First-principles data

[GAM] tetragonal intermetallic Pt2CuAl [#123], Rh-on-Pt substitution, 1 out of 16: DOS near E_F (about ±0.4 eV) = 0.253 states/eV per atom
[HSE] tetragonal titanium platinum germanide (Ti2Pt9Ge) [#123], neutral Pt monovacancy (site 3 of 4), 24-atom supercell (remark: doubtful: the average over energy may be far from the value at the Fermi level itself, and can even change the other way): DOS near E_F (about ±0.4 eV) = 0.244 states/eV per atom
[r2SCAN+D3(BJ)-ATM] hexagonal intermetallic Hf5Al4 [#193]: DOS near E_F (about ±0.4 eV) = 0.728 states/eV per atom
[r²SCAN] cubic intermetallic CoMn [#221]: DOS near E_F (about ±0.4 eV) = 0.744 states/eV per atom, spin polarisation in the vicinity of the Fermi level = 72.14 %, largest normal-mode wavenumber at the simulation cell's Brillouin-zone center = 320.5 cm^-1, maximum local spin moment = 3.075 μ_B
[OFR2] tetragonal strontium iron phosphide (SrFe2P4) [#139]: DOS near E_F (about ±0.4 eV) = 0.559 states/eV per atom
[r²SCAN] monoclinic Ti6C3S2 [#12]: DOS near E_F (about ±0.4 eV) = 0.494 states/eV per atom
[BEEF-vdW] hexagonal intermetallic Ti2TaZn6 [#191]: DOS near E_F (about ±0.4 eV) = 0.712 states/eV per atom
[GGA-PBEsol] orthorhombic intermetallic TaMoCo4Pt2 [#38], neutral Pt-on-Ta antisite, 32-atom supercell: DOS near E_F (about ±0.4 eV) = 0.966 states/eV per atom, spin polarisation in the vicinity of the Fermi level = -15.83 %, net spin magnetisation per cell = 10.11 μ_B, maximum local spin moment = 1.029 μ_B
[r²SCAN] tetragonal USAs [#129]: DOS near E_F (about ±0.4 eV) = 0.768 states/eV per atom, spin polarisation in the vicinity of the Fermi level = 78.25 %, maximum local spin moment = 2.384 μ_B; vs measured: ordered moment = 1.24 μB (for U, 4 K, neutron powder diffraction)
[GGA-PBEsol] orthorhombic intermetallic Cr4FeCoAl6 [#38], at the lattice parameters of FeRu4CoAl6: DOS near E_F (about ±0.4 eV) = 0.623 states/eV per atom, spin polarisation in the vicinity of the Fermi level = -26.13 %, maximum local spin moment = 2.453 μ_B
[rev-vdW-DF2] beta-Nb2C [P-31m], As substituting for Nb, 1 in 18: DOS near E_F (about ±0.4 eV) = 0.469 states/eV per atom
[HSE] monoclinic intermetallic Ta16AgAu [#12]: DOS near E_F (about ±0.4 eV) = 0.654 states/eV per atom
[BEEF-vdW] Y3AuZn2Ga3 [P-62m]: DOS near E_F (about ±0.4 eV) = 0.495 states/eV per atom
[GGA-PBEsol] hexagonal intermetallic ScNi7 [#187], Fe-on-Ni substitution (site 3 of 3), 1 out of 21: DOS near E_F (about ±0.4 eV) = 1.262 states/eV per atom, spin polarisation in the vicinity of the Fermi level = -38.20 %, net spin magnetisation per cell = 9.348 μ_B, maximum local spin moment = 2.683 μ_B
[SOGGA] monoclinic intermetallic Mg15Rh3Cu2Hg [#12]: DOS near E_F (about ±0.4 eV) = 0.423 states/eV per atom, mixing enthalpy with respect to P4/mmm Mg5RhCu and P4/mmm Mg5RhHg = 1.861 meV/atom
[r²SCAN] orthorhombic intermetallic BaCaCd2Bi4 [#74] (remark: doubtful): DOS near E_F (about ±0.4 eV) = 0.254 states/eV per atom
[GGA-PBEsol] tetragonal intermetallic Ti2Pt2Pd [#127]: DOS near E_F (about ±0.4 eV) = 0.745 states/eV per atom
[SOGGA11] rhombohedral intermetallic MnNi3 [#166]: DOS near E_F (about ±0.4 eV) = 1.377 states/eV per atom, spin polarisation in the vicinity of the Fermi level = 4.70 %, maximum local spin moment = 3.258 μ_B; vs measured: MnNi3 (alloy, Pm-3m): ordered moment = 3.2 μB (for Mn, Neutron diffraction)
[vdW-DF-cx] monoclinic titanium disilicide [#15], Nb-on-Ti substitution, 1 out of 10: DOS near E_F (about ±0.4 eV) = 0.314 states/eV per atom
[HSE] tetragonal intermetallic V5IrGa2 [#139]: DOS near E_F (about ±0.4 eV) = 0.647 states/eV per atom
[BEEF-vdW] tetragonal intermetallic Zr5Al3 [#140] (remark: doubtful: the average over energy may be far from the value at the Fermi level itself, and can even change the other way): DOS near E_F (about ±0.4 eV) = 1.113 states/eV per atom
[mBEEF] Hf5S6Te4 [P3m1]: DOS near E_F (about ±0.4 eV) = 0.216 states/eV per atom
[r²SCAN] cubic intermetallic MgHfPtPd [#216], neutral Pt-on-Mg antisite, 32-atom supercell: DOS near E_F (about ±0.4 eV) = 0.509 states/eV per atom
[r²SCAN] MgYPd2 [P4/mmm]: DOS near E_F (about ±0.4 eV) = 0.391 states/eV per atom
[optB86b-vdW] Ni2CuAl3 [P2/m]: DOS near E_F (about ±0.4 eV) = 0.302 states/eV per atom
[r2SCAN+SOC] Zr4Hf4SiGe3 [I4mm]: DOS near E_F (about ±0.4 eV) = 0.649 states/eV per atom
[r2SCAN+D4] trigonal Ga3BN2P2 [#156]: DOS near E_F (about ±0.4 eV) = 0.046 states/eV per atom
[HSE] monoclinic CrMo2Nb3C5N [#8] (remark: not the ground state; doubtful: the cell isn't fully relaxed): DOS near E_F (about ±0.4 eV) = 0.303 states/eV per atom, spin polarisation in the vicinity of the Fermi level = 9.28 %, maximum local spin moment = 2.424 μ_B, mixing enthalpy with respect to C2/m Nb3Mo2CrN6 and C2/m Nb3Mo2CrC6 = -39.14 meV/atom
[GGA-PBEsol] tetragonal intermetallic TiNbZn2 [#123], neutral C interstitial, 32-atom supercell: DOS near E_F (about ±0.4 eV) = 0.657 states/eV per atom
[r²SCAN] FeAl [Pm-3m]: DOS near E_F (about ±0.4 eV) = 1.030 states/eV per atom, spin polarisation in the vicinity of the Fermi level = -79.50 %, maximum local spin moment = 0.855 μ_B; vs measured: ordered moment = 0 μB (for Fe)
[GGA-PBEsol] tetragonal calcium silver phosphide (CaAg4P2) [#136]: DOS near E_F (about ±0.4 eV) = 0.183 states/eV per atom
[r²SCAN] tetragonal Ga2Ir2FeTi2Mg [#115], neutral Ti-on-Ga antisite, 32-atom supercell: DOS near E_F (about ±0.4 eV) = 0.462 states/eV per atom, spin polarisation in the vicinity of the Fermi level = 4.66 %, net spin magnetisation per cell = 6.633 μ_B, maximum local spin moment = 2.408 μ_B